DFT results

Calculations on ScZrRh (Cmcm, orthorhombic) with r2SCAN yield a shear modulus of 50.3 GPa, an elastic modulus (E) of 130 GPa, a Poisson's ratio ν of 0.30, a density ρ of 6.97 g/cm^3, a bulk modulus of 105 GPa and an elastic anisotropy index Aᵁ of 0.37.
Calculations on NbCr2C2 (P-3m1, trigonal) (u: 5.4, double counting: fixed, bands: pbesol, kelvin: 600) with PBEsol+DMFT at 600 K with U = 5.4 eV and a fixed double counting yield a magnetic-ion character at the poorer band edge in DMFT, set to 0 if gapless or if a wide band determines the gap of 0.00 %.
Calculations on CaAl2O4 (C2, monoclinic) with the RPA on formation and cohesion (on r²SCAN's orbitals) yield a formation energy E_f at the RPA level of -3.36 eV/atom and a RPA cohesive energy of 5.90 eV/atom. Measurements on CaAl2O4 (P21/c) find a formation enthalpy of -556.18 kcal/mol (298 K).
Calculations on Ca3Mn2Ge3O12 garnet (I4_1/a, tetragonal) (300 K) with r²SCAN+U yield a cutoff frequency for 50% of the phonon heat transport of 51 1/cm and a cutoff frequency for 90% of the phonon heat transport of 179 1/cm.
With DD-RSH-CAM, we obtain for As on Ga's site in CuAu-ordered GaAlAs2 (P-4m2) a (2+/1+) level relative to the valence band maximum of 0.61 eV, a (2+/1+) level's depth below the conduction band minimum of 1.41 eV, a (1+/0) level relative to the valence band maximum of 1.00 eV and a (1+/0) level's depth below the conduction band minimum of 1.01 eV.
With r²SCAN+U, we obtain for Na2NiO3 (Fddd, orthorhombic) a V/N of 10 Å3/atom.
Calculations on a randomly substituted solid solution of TiSc3Co4Ge7 (I4/mmm, tetragonal) with r2SCAN yield a site-averaged size of the atomic-sphere spin moment on titanium of 0.06 μ_B and a site-averaged size of the atomic-sphere spin moment on cobalt of 0.68 μ_B.
With r2SCAN, we obtain for HfZr3W8 (R3m) a bare intraband plasma frequency ħω_p of 4.57 eV, a lowest bulk plasmon energy of 20.50 eV, an opaque-surface solar absorptance α_sol of 42 %, a visible transmittance T_vis at a film thickness of 10 nm of 12 %, a hyperbolic bandwidth of 0.00 eV and a ⟨ε2^inter⟩ (800–2500 nm) of 27.
With r²SCAN+rVV10, we obtain for NaAg2TcCl8 (P2/m, monoclinic) a principal EFG component Vzz at the Na site of 0.49 ×10²¹ V/m², a ηQ(Na) of 0.06, a magnitude of e²qQ/h at the Na site of 1.23 MHz, a max. NQR freq. (Na) of 0.616 MHz, a principal EFG component Vzz at the Ag site of -2.45 ×10²¹ V/m² and a ηQ(Ag) of 0.08.
Calculations on Mg2TaMoO6 (R3, rhombohedral) with r²SCAN+U yield a size of the spin moment per molybdenum atom with spin-orbit interaction included of 1.73 μ_B.
With r2SCAN, we obtain for olivine-type Mg2SiS4 (Pnma) a nearest-neighbour Si–S distance of 2.11 Å and a nearest-neighbour Mg–S distance of 2.56 Å.
Calculations on Al3P2As (I-4m2, tetragonal) with LDA (remark: doubtful) yield a conduction-band effective mass of 0.33 m_0.
With r2SCAN, we obtain for KCa3(CO3)4 (R32, rhombohedral) a magnetic moment of 0.1 μB/atom.
With r²SCAN+U, we obtain for Na2SrVO(PO4)2 (Pnma, orthorhombic) a m*_DOS (electrons) of 14 m_0, an effective density of states at the conduction band edge at room temperature of 1.3e+21 cm^-3, a separation between the lowest conduction band and the next one of the same spin of 0.00 eV, an absolute energy difference between the majority- and minority-spin conduction band edges of 0.77 eV, a hole effective mass mp* of 19 m_0 and a valence-band density-of-states effective mass of 9.9 m_0.
With r2SCAN, we obtain for Ta3Pt5 (P4/mmm, tetragonal) a Ta 5d partial density of states at the Fermi level per eV per Ta atom of 0.95 and a Pt 5d partial density of states at the Fermi level per eV per Pt atom of 0.21.
Calculations on MnGa2WO8 (Cmmm) (at 600 K) with r²SCAN+U yield a cutoff frequency for 50% of the phonon heat transport of 107 1/cm and a cutoff frequency for 90% of the phonon heat transport of 388 1/cm.
Calculations on La12Ni6O25 (C222, orthorhombic) with r²SCAN+U yield a fractional change in magnetic moment per fractional change in volume of 0.27 and a bulk modulus of 146 GPa.
Calculations on Cu2MnGe (P4/mmm) with r2SCAN yield a bare intraband plasma frequency ħω_p of 4.79 eV, an unscreened plasma energy (minimum over polarisation directions) of 4.32 eV, a lowest bulk plasmon energy of 16.72 eV, a localized surface plasmon resonance quality factor −ε1/ε2 at 633 nm of 0.17, an opaque-surface solar absorptance α_sol of 37 % and a visible transmittance T_vis at a film thickness of 10 nm of 22 %.
With a hybrid's calculation of manganese's light (HSE06 ΔSCF on r²SCAN+U's structure, scaled to measurement), we obtain for Ca5Ge3O11 (P-1) a Mn²⁺ photoluminescence (PL) energy of 1.976 eV.
Calculations on I4/mmm La2O2Te(101) on Pa-3 MgTe2(110) with r²SCAN+rVV10 yield a work of interfacial separation of 0.74 J m⁻², a closest atomic contact across the interface of 2.80 Å and a dipole potential step across the interface of -2.06 eV.
With isotropic Eliashberg theory in r²SCAN, we obtain for Zr2Ti2C3 (C2/m) an isotropic Eliashberg Tc of 0.0 K.
With PBEsol, we obtain for an aluminum atom occupying a gallium lattice site (Al_Ga) in HgGa2Po4 (I-42m, tetragonal) (1 out of 10) an energy of substitution of -0.1 eV.
Calculations on mobile electrons in wollastonite-1A (CaSiO3) with r²SCAN+SOC yield a Seebeck coefficient (1e+18 cm⁻³ doping, 900 K) of -548 uV/K, a Seebeck coefficient (1e+19 cm⁻³ doping, 900 K) of -351 uV/K and a Seebeck coefficient (1e+20 cm⁻³ doping, 900 K) of -167 uV/K.
With r2SCAN, we obtain for LiCuO (I4/mmm, tetragonal) (300 K) a lattice thermal conductivity κL of 7.7 W/mK, an isotopically pure lattice thermal conductivity of 7.9 W/mK, a lattice thermal conductivity at a grain size of 100 nm of 4.8 W/mK, a lattice thermal diffusivity of 2.7 mm²/s, a volumetric heat capacity at constant volume of 2.86 MJ/(m³ K) and a heat-capacity-weighted anharmonic phonon linewidth as a percentage of frequency of 2.2.